First-principles data

CsKLa2Mg8Al8N16 in I4/m, No. 87, no spin by r²SCAN => bulk modulus 128 GPa
Y3IrO in Cmcm by r²SCAN => avg. Bader charge (Y) 1.51 e, avg. Bader charge (Ir) -2.90 e, avg. Bader charge (O) -1.55 e
Mg2InN (magnesium indium nitride) in R-3m, No. 166 by r²SCAN => CIELAB lightness 85, color coordinate a* 0.00, yellowness (b*) 6, CIELAB chroma 6
tetragonal Nd2O2Te(101) with a chalcopyrite MgGeAs2(110) overlayer by r2SCAN+rVV10 => work of separation W_sep 0.611 J/m2, shortest interatomic distance across the interface 2.88 Å, interface dipole 1.69 eV
Ge3Sc2Se3Te3 in R3m, No. 160, +2.4% biaxial strain in the (0001) plane by r2SCAN+rVV10 => unit-cell parameter a 4.029 Å, c lattice constant 64.02 Å, theoretical density 5.133 g/cm³, mean nearest-neighbour (NN) spacing 2.738 Å, shortest center-to-vertex distance in the Te coordination polyhedron 2.749 Å, d_max from Te to its first coordination shell 2.771 Å
Cu6GeMoS8 in P63mc, No. 186 by r²SCAN => root-mean-square displacement of Cu along one axis at 0 K 0.050 Å, root-mean-square displacement of Ge along one axis at 0 K 0.040 Å, root-mean-square displacement of Mo along one axis at 0 K 0.035 Å, root-mean-square displacement of S along one axis at 0 K 0.049 Å
perfluoropentacene (tetradecafluoropentacene) by r2SCAN+rVV10 => V/N 10.4 Å³/atom [lab value: volume = 11.07 Å³/atom (173 K, diffraction)]
AgBePO4 in I-4, No. 82 by HSE => calculated bandgap energy 4.55 eV
NaTiF4 (sodium titanium fluoride) in Pbcn, No. 60, at 300 K by r2SCAN+U => cubic anharmonic force as a percentage of the harmonic force at classical thermal displacements 22, four-phonon scattering as a percentage of all scattering of heat-carrying phonons 13, coherence contribution to lattice thermal conductivity in percent 24
La8P3NTe4 in R-3m, No. 166 by r2SCAN+rVV10 => V/N 29.2 Å³/atom
SnPb3STeSe2 in Pmm2, No. 25, -1% uniaxial strain along [100] by PBEsol0 => calculated lowest direct band-gap energy E_dir 1.285 eV
Ca3Ga2Si3O12 garnet by r2SCAN+rVV10 => formation enthalpy -3.06 eV/atom
PdAg6Au in P-6m2 by r²SCAN => Drude plasma energy ħΩ_p 6.75 eV, r.m.s. Fermi speed 11.2 ×10⁵ m/s, ρ_0λ product 12.6 ×10⁻¹⁶ Ω m², smallest intraband plasma frequency 6.47 eV, max. plasma freq. 7.28 eV, resistivity–mean free path product along the best axis 11.1 ×10⁻¹⁶ Ω m²
Ag2InGaTe2Se2 in C2 by HSE06+SOC => Seebeck coefficient α at 600 K without doping -609 uV/K, Seebeck coefficient α at 900 K without doping -409 uV/K
AgZn2F5 (silver zinc fluoride) in Cmcm, No. 63 by r²SCAN => Ag rms displacement from equilibrium along a, ⟨u_a²⟩^(1/2), at 298 K 0.106 Å, r.m.s. amplitude of vibration of silver parallel to the b axis at 298 K 0.167 Å, u_rms of Ag along c at 298 K 0.175 Å, Zn rms displacement from equilibrium along a, ⟨u_a²⟩^(1/2), at 298 K 0.094 Å, r.m.s. amplitude of vibration of zinc parallel to the b axis at 298 K 0.110 Å, u_rms of Zn along c at 298 K 0.100 Å
Nb2N (niobium subnitride) in I41/amd, No. 141 by GGA-PBEsol => formation enthalpy -0.97 eV/atom [lab value: Nb2N (phase not stated): formation enthalpy = -61.1 kcal/mol (298 K)]
Ba2GaSnAs (barium gallium tin arsenide) in P21/m, No. 11, (010) surface, 4.6 Å film by HSE12 => surface EA 2.16 eV
GaTi5S8 (gallium titanium sulfide) in C2/m, No. 12 by HSE => calculated smallest direct gap 0.63 eV
Ga3AlN3P in R3m by evGW@r2SCAN => calculated lowest direct band-gap energy E_dir 1.155 eV
Sc3InHf2S10 (scandium indium hafnium sulfide) in I41/amd, No. 141 by r2SCAN+rVV10 => theoretical density 4.22 g/cm³, crystal binding energy relative to isolated atoms 5.52 eV/atom
Nb2Mo3Se10 (niobium molybdenum selenide), Ta(Nb) (site 2 of 2) in a sheet, 1 in 4 by GGA-PBEsol => near-Fermi-level density of states (DOS, window half-width ≈ 0.4 eV) 0.385 states/eV per atom
Mn6Ge2CN in P-4m2, No. 115 by r²SCAN => 3d-projected electron count per Mn site in the occupied bands 5.5, occupied Mn 3d band center relative to the Fermi level -3.23 eV, 4s-projected electron count per Ge site in the occupied bands 1.6, occupied Ge 4s band center relative to the Fermi level -9.23 eV, 4p-projected electron count per Ge site in the occupied bands 3.4, occupied Ge 4p band center relative to the Fermi level -3.59 eV
monoclinic hafnium(IV) oxide, Mg(Hf)–Cu(i) center by HSE => pair binding energy (positive if bound) for Mg(Hf)^{0} + Cu(i)^{2+} → (Mg(Hf)–Cu(i))^{2+} 0.68 eV, pair binding energy (positive if bound) for Mg(Hf)^{-} + Cu(i)^{2+} → (Mg(Hf)–Cu(i))^{+} 2.06 eV, pair binding energy (positive if bound) for Mg(Hf)^{2-} + Cu(i)^{2+} → (Mg(Hf)–Cu(i))^{0} 1.95 eV, pair binding energy (positive if bound) for Mg(Hf)^{2-} + Cu(i)^{+} → (Mg(Hf)–Cu(i))^{-} 1.22 eV, pair binding energy (positive if bound) for Mg(Hf)^{2-} + Cu(i)^{-} → (Mg(Hf)–Cu(i))^{3-} 0.25 eV
SbI3 on PbFI by r2SCAN+rVV10 with HSE06 band edges (remark: this method failed a lab check: barrier for holes) => VBM of the bottom layer relative to the top layer -0.492 eV
Y2FeB10 (yttrium iron boride) in Pbam, No. 55 by r²SCAN => net magnetization 0.00 μB per atom
MnNi9In2 in P4/mmm by r²SCAN => avg. Bader charge (Mn) 0.68 e, avg. Bader charge (Ni) -0.19 e, avg. Bader charge (In) 0.53 e
SrCu2Zn2 in C2/c by r²SCAN => avg. Bader charge (Sr) 1.38 e, avg. Bader charge (Cu) -0.49 e, avg. Bader charge (Zn) -0.19 e
orthorhombic Sr2Nb2O7(010) with a cubic Si(100) overlayer by r2SCAN+rVV10 => work of separation W_sep 1.25 J/m2, shortest interatomic distance across the interface 1.67 Å
Cs3Na2Mn2F9 (cesium sodium manganese fluoride) in I4/mmm, No. 139 by Slack's formula on r2SCAN+U's elastic constants => κ_lat at room temperature from Slack's equation 1.3 W/mK
SmZrF7 (samarium zirconium fluoride) in P21, No. 4, at 300 K by r²SCAN => median free path of the heat carriers 1.8 nm, median v_g of heat-carrying phonons 2.0 km/s, median τ of heat-carrying phonons 0.86 ps
La4BiTeSe2 in P2/m, No. 10 by r2SCAN+rVV10 => CIELAB lightness 58, color coordinate a* -5, yellowness (b*) -4, CIELAB chroma 7
Na2PdSe2 (sodium palladium selenide) in Cmc21, No. 36, (100) surface, 3.7 Å film by DFT-LDA => surface IP 4.31 eV